γ-AgI, holes in the valence band by r²SCAN+SOC -> Seebeck coefficient (1e+18 cm⁻³ doping, 600 K) 605 μV K⁻¹, Seebeck coefficient (1e+19 cm⁻³ doping, 600 K) 407 μV K⁻¹, Seebeck coefficient (1e+20 cm⁻³ doping, 600 K) 217 μV K⁻¹, Seebeck coefficient (1e+21 cm⁻³ doping, 600 K) 78 μV K⁻¹
FeCr2SeS3 [Imm2, #44] by r²SCAN -> m*_DOS (electrons) 6.4 m_0, electron effective density of states (Nc) at 300 K 4e+20 cm^-3, energy separation to the next conduction band of the same spin 0.00 eV, energy separation to the opposite-spin conduction band minimum 0.44 eV, mh 4.0 m_0, valence band DOS mass 7.0 m_0
Ta3W3Mo2 [Immm, #71], uniaxial strain ∥ [001]: -1.2% by r²SCAN -> maximum distance from Ta to its first-shell neighbors 2.803 Å, avg. transverse strain εT 0.400 %
Ba4MgSi2N6 [Fddd, #70], 600 K by r²SCAN -> κL along a in a single 100 nm grain 3.0 W/m·K, intragrain lattice thermal conductivity along b for a grain size of 100 nm 0.78 W/m·K, c-axis lattice thermal conductivity of a single 100 nm grain 0.99 W/m·K
Sr6PN2 [R-3] by r²SCAN+rVV10 -> Bader volume averaged over Sr sites 27.2 Å^3, Bader volume averaged over P sites 56.7 Å^3, Bader volume averaged over N sites 24.5 Å^3
MoTe2 [P-6m2, #187] by HSE -> high-frequency dielectric constant ε∞ 14.6, refr. index 3.82, birefringence Δn 1.478, R (below Eg) 0.343, electronic dipole polarizability 15.3 Å³ per formula unit [expt.: MoTe2 (2H, P63/mmc): electronic permittivity = 20.3 (in the basal plane, infrared reflectivity), refractive index = 4.9 (single crystal, in the basal plane, 77 K, long-wavelength limit, n-type); MoTe2 (P63/mmc): size of the birefringence = 1.54 (roughly, negative, for light of 1,550 nm, by spectroscopic ellipsometry, on exfoliated multilayer flakes)]
Ca3In2Ge3O12 [Ia-3d] by r²SCAN shifted to the HSE06 gap -> direct optical absorption onset E_onset at 10 μm⁻¹ 5.56 eV, absorption coefficient at 589 nm from direct transitions 0.00 per μm, photovoltaic efficiency limit of a 0.5 μm film from direct optical transitions 0.0 %
MgBeS2 [Cm, #8], mobile electrons by r²SCAN+SOC -> Seebeck coefficient (1e+18 cm⁻³ doping, 300 K) -497 μV K⁻¹, Seebeck coefficient (1e+19 cm⁻³ doping, 300 K) -302 μV K⁻¹, Seebeck coefficient (1e+20 cm⁻³ doping, 300 K) -128 μV K⁻¹, Seebeck coefficient (1e+21 cm⁻³ doping, 300 K) -30 μV K⁻¹
YGe2 [I41/amd, #141], -2% (001) biaxial strain by LDA -> volume per atom 20 Å3/atom
Zr4CuAl [I422, #97] by r²SCAN -> Zr 4d contribution to N(EF) in states per eV per Zr atom 0.78, Cu 3d contribution to N(EF) in states per eV per Cu atom 0.073, Al 3p contribution to N(EF) in states per eV per Al atom 0.38
La3PrZr4O14 [R-3m, #166] by r²SCAN -> formation energy -3.8 eV/atom
TlBiCdBr6 [P-31c, #163] by r²SCAN+rVV10 -> EFG Vzz (Tl) -0.49 ×10²¹ V/m², EFG asymmetry (Tl) 0.00, EFG Vzz (Bi) 0.66 ×10²¹ V/m², EFG asymmetry (Bi) 0.00, magnitude of CQ(Bi) 6.70 MHz, highest NQR transition frequency for Bi 1.12 MHz
SrCaMnF6 [P312] by r²SCAN+U -> EFG Vzz (Sr) 7.53 ×10²¹ V/m², EFG asymmetry (Sr) 0.00, magnitude of CQ(Sr) 55.6 MHz, highest NQR transition frequency for Sr 9.26 MHz, EFG Vzz (Ca) 0.99 ×10²¹ V/m², EFG asymmetry (Ca) 0.00
Hf2CrRh [P4/mmm] by r²SCAN -> formation energy -0.4 eV/atom
Ca8La8Mn7Fe8NbO48 [P1, #1] by r²SCAN+U -> shear modulus μ 80 GPa, E-modulus 210 GPa
BaZnAl3 [I4mm] by r²SCAN -> ε1 at 633 nm 2.3, ε″(633 nm) 27
YRhSn [P-62m, #189] by r²SCAN -> mean interband ε″ (800–2500 nm) 20
face-centered cubic Pd(111), t_film = 4.5 Å by r²SCAN+rVV10 -> work function 5.3 eV [expt.: work function = 5.44 eV ((111) face)]
FeAuSb4 [P21/c] by r²SCAN -> absolute value of the spin moment μS at the Fe site (SOC included) 2.03 Bohr magnetons
InCr(BO3)2 [R-3, #148] by r²SCAN+U and HSE06 -> band center of the strongest IR absorption 1234 cm⁻¹, intensity of the strongest IR band 5723 km/mol, total intensity of the IR-active modes 8971 km/mol, highest LO frequency of the IR-active modes 1398 cm⁻¹
chalcopyrite ZnSnAs2, based on the r²SCAN-rVV10 crystal structure by PBE0 -> theoretical energy band gap 1.3 eV [expt.: band gap = 0.59 eV (single crystal)]
eta-TiNi3 [P63/mmc] by r²SCAN -> phonon cut-off frequency ν_max 302 cm⁻¹, first moment of the normalized phonon density of states 214 cm⁻¹, Debye temperature from the mean phonon frequency 410 K, largest phonon band gap 0 cm⁻¹, vibrational energy at 0 K 39.7 meV atom⁻¹, specific isochoric heat capacity cv at T = 298 K 0.406 kJ/(kg K)
Ca2NF [Fd-3m, #227], Mn substituting for Ca by r²SCAN with HSE06 band edges -> spectral width of the emission at T = 300 K (e⁻ capture, initial q = +2) 0.52 eV
FrNiAlF6 [Imma, #74], 600 K by r²SCAN+U -> median mean free path of heat-carrying phonons 1.1 nm, median velocity of the phonons responsible for heat conduction 1.9 km/s, median τ of heat-carrying phonons 0.67 ps
NaLi6Au5 [Immm], compare: mixture by LDA -> volume in the local-density approximation 14.42 Å3/atom, energy of formation ΔEf (DFT-LDA) -0.475 eV/atom
VO2Te [C2/m, #12] by r²SCAN+U -> free-carrier plasma frequency 5.64 eV, root-mean-square Fermi velocity 7.61 ×10⁵ m/s, ρ0λ product 14.1 ×10⁻¹⁶ Ω m², smallest intraband plasma frequency 1.46 eV, highest plasma frequency ωp in any direction 7.12 eV, ρλ product along the best axis 9.70 ×10⁻¹⁶ Ω m²
Tc3Se4I [P21/c, #14] by r²SCAN+rVV10 -> number of electrons in occupied 4d states per Tc atom 5.8, occupied Tc 4d band center relative to the valence band maximum -2.91 eV, number of electrons in occupied 4p states per Se atom 4.3, occupied Se 4p band center relative to the valence band maximum -2.99 eV, number of electrons in occupied 5p states per I atom 5.2, occupied I 5p band center relative to the valence band maximum -2.31 eV
YScAl2 [P4/mmm, #123] by r²SCAN -> density of states at the Fermi level 0.36 per eV per atom
PdSO4 [Cc, #9] by r²SCAN+rVV10 -> average QTAIM charge of Pd 1.09 e, average QTAIM charge of S 4.05 e, average QTAIM charge of O -1.29 e
Ag6Al7O12 [P-31m, #162] by r²SCAN -> volume per atom 11 Å3/atom
BaH2P2O6·2H2O [C2221, #20] by HSE -> theoretical energy band gap 7.0 eV
MnCo4Al5(101) [P4/mmm, #123], terminated by CoAl over CoAl and MnAl by r²SCAN -> surface energy 2.6 J/m²